First-principles data

With phonons at Γ and the response to a field (r2SCAN+rVV10), we obtain for AgMgGaTe3 (Cm, No. 8) a zero-frequency dielectric constant ε(0) given to AMSET of 10.2 and a polar phonon effective energy ħω_eff of 26 meV. With LDA, we obtain for D022 MoNi3 (I4/mmm, No. 139) (remark: doubtful: it includes the strain energy of another functional's geometry) an E_form of -0.1 eV/atom. With r2SCAN, we obtain for Cs4B9S9 (P-1, No. 2) an average volume per atom of 25 Å^3/atom. When it is measured, the volume is 23.97 Å³/atom (diffraction). With r2SCAN, we obtain for Ba4TiIr2O10 (Cmc2_1, No. 36) a V_zz at the Ti nucleus of 0.89 ×10²¹ V/m², an abs(C_Q) for Ti of 5.30 MHz and a highest Ti NQR frequency of 1.13 MHz. With r2SCAN, we obtain for TaRh2 (I4_1/amd, No. 141) a plasma frequency of 3.32 eV, a √⟨v_F²⟩ of 3.71 ×10⁵ m/s, a ρ_0 × λ of 18.2 ×10⁻¹⁶ Ω m², an ω_p,min of 2.62 eV, a maximum plasma frequency of 3.62 eV and a ρ × λ (best axis) of 15.1 ×10⁻¹⁶ Ω m². With r2SCAN, we obtain for Sc2ZrPd3 (Cmmm, No. 65) a ρλ product along the least favorable axis of 11.1 ×10⁻¹⁶ Ω m². With PBEsol, we obtain for DyRu4B4 (I4_1/acd, No. 142) a resistivity ρ_a at T = 300 K of 130 uOhm cm and a ρ (I ∥ c) at 300 K of 210 uOhm cm. With r2SCAN, we obtain for Sc2OsRh (Fm-3m, No. 225) a plasma frequency of 6.77 eV, a √⟨v_F²⟩ of 7.84 ×10⁵ m/s and a ρ_0 × λ of 8.74 ×10⁻¹⁶ Ω m². With r2SCAN+SOC, we obtain for electrons in M'-LuTaO4 (P2/c) a Seebeck coefficient at 600 K and a carrier concentration of 1e+18 cm⁻³ of -750 μV/K, a Seebeck coefficient at 600 K and a carrier concentration of 1e+19 cm⁻³ of -552 μV/K, a Seebeck coefficient at 600 K and a carrier concentration of 1e+20 cm⁻³ of -355 μV/K and a Seebeck coefficient at 600 K and a carrier concentration of 1e+21 cm⁻³ of -168 μV/K. With vdW-DF3-opt1, we obtain for K2InH5 (P4/mmm, No. 123) a hole effective mass (harmonic mean over directions) of 0.669 m_e, a modulus of rigidity (Hill average) of 11.07 GPa, an E_Hill of 27.72 GPa, a C11 of 36.02 GPa and a C12 of 1.09 GPa. Calculations on rutile TiO2 (P42/mnm) (on the r2SCAN structure) with GLLB-SC yield a calculated bandgap of 3.8 eV. As measured, it has a band gap of 3.0 eV (rutile, direct). Calculations on FrAg2CuTeS (Cm) with r2SCAN yield a volumetric mass density of 5.253 g/cm^3, an average nearest-neighbour interatomic distance of 2.543 Å, an average nearest-neighbor distance around Te (CN = 3) of 2.589 Å and an average nearest-neighbor distance around S (CN = 3) of 2.336 Å.